Q: What does hybrid DFT (HSE06) give for Sr2P3 (Pnna)?
A: The calculated VBM–CBM gap is 0.00 eV.

Task: estimate the MS1 result for Zn₂AuAl (P4/mmm) (with the lattice vectors of Ag₂AuAl).
Answer: calculated VBM–CBM gap 0.00 eV

Task: estimate the hybrid DFT (HSE06) result for Na₂AgAcCl₆ (R3).
Answer: calculated VBM–CBM gap 5.15 eV

Task: estimate the HISS result for Ga₂SiSe (I4̄2d).
Answer: calculated VBM–CBM gap 2.03 eV

Task: estimate the r2SCAN+SOC result for the (110) surface of CsCl-type LuCd (Pm-3m) (10.2 Å film).
Answer: calculated VBM–CBM gap 0.00 eV

Task: estimate the hybrid DFT (HSE06) result for Rb₃LaAs₂O₆ (P3̄m1).
Answer: calculated VBM–CBM gap 4.81 eV

Task: estimate the N12-SX result for CsAgCdTe₂ (I4̄m2).
Answer: calculated VBM–CBM gap 1.77 eV

Q: What does HISS give for Sc3GaO (Pmmm)?
A: The calculated VBM–CBM gap is 0.00 eV.

Q: What does DFT (r2SCAN) give for h-yttrium indium oxide?
A: The calculated VBM–CBM gap is 2.64 eV.
As measured, it has a band gap of 3.8 eV (powder, diffuse reflectance edge).

Q: What does revTPSS give for Bi2Mo2O9 (P21/c)?
A: The calculated VBM–CBM gap is 2.70 eV.
When it is measured, the band gap is 3.1 eV.

Task: estimate the GFN1-xTB (tight binding) result for Si₂C₃ (Imm2) (at p = 3 GPa).
Answer: calculated VBM–CBM gap 0.00 eV

Task: estimate the hybrid DFT (HSE06) result for Hf₂Au₃Cu (P4mm).
Answer: calculated VBM–CBM gap 0.00 eV

Q: What does hybrid DFT (HSE06) give for C8H12Cl2N6O4 (C2/c)?
A: The calculated VBM–CBM gap is 2.45 eV.

Q: What does DFT (r2SCAN) give for cadmium germanium nitride (Pna2₁)?
A: The calculated VBM–CBM gap is 1.45 eV.

Task: estimate the mBEEF result for ZnTl₂CdF₆ (P4/mmm) (at p = 3 GPa).
Answer: calculated VBM–CBM gap 4.42 eV

Task: estimate the hybrid DFT (HSE06) result for Sr₃ZnSb₂O₉ (P3̄m1).
Answer: calculated VBM–CBM gap 2.51 eV

Task: estimate the r2SCAN+U result for Cd2FeSbO6 (R3).
Answer: calculated VBM–CBM gap 1.86 eV

Q: What does AM05 give for K₂TaNb₅O₁₆ (P1)?
A: The calculated VBM–CBM gap is 2.88 eV.

Task: estimate the hybrid DFT (HSE06) result for the (100) surface of SrNi₂Si₂N (I4/mmm) (3.8 Å slab).
Answer: calculated VBM–CBM gap 0.00 eV

Task: estimate the hybrid DFT (HSE06) result for NbP₂NCl₁₂ (C2/c).
Answer: calculated VBM–CBM gap 3.58 eV

Task: estimate the hybrid DFT (HSE06) result for KCuTcCl₆ (P3̄1c).
Answer: calculated VBM–CBM gap 1.33 eV

Q: What does HSE06+D3(BJ) give for a two-dimensional (2D) nanosheet of Hf₃Te₂ (I4/mmm) (2-layer stack)?
A: The calculated VBM–CBM gap is 0.00 eV.

Q: What does hybrid DFT (HSE06) give for Na3TcO4 (P2/c)?
A: The calculated VBM–CBM gap is 1.42 eV.

Task: estimate the DD-r2SCANH result for CaO₃ (Aea2).
Answer: calculated VBM–CBM gap 6.66 eV